Calculated properties

scrutinyite (PbO2) was studied in r2SCAN meta-GGA, where its zero-point volume expansion equals 0.72 % of volume, its 300 K volume equals 13.84 Å³ per atom, its density at 300 K equals 9.56 g cm⁻³, its static-lattice bulk modulus equals 121 GPa, its bulk modulus (0 K) equals 119 GPa and its bulk modulus (300 K) equals 118 GPa. Experimentally, PbO2 (Pbcn) has a volume of 13.49 Å³/atom (diffraction), a density of 9.8 g/cm³ (α (columbite), X-ray) and a bulk modulus of 141 GPa (II).